In the gas phase, mercury (Hg) has a first ionization energy of 10.44 eV as a free atom.

Astatine (At)'s first ionization energy is 9.32 eV.

In the gas phase, krypton (Kr) has a first ionization energy of 14.00 eV as a free atom.

The first ionization energy of the rhodium (Rh) atom is 7.46 eV.

The first ionization energy of silicon (Si) is 8.15 eV.

In the gas phase, samarium (Sm) has a first ionization energy of 5.64 eV as a free atom.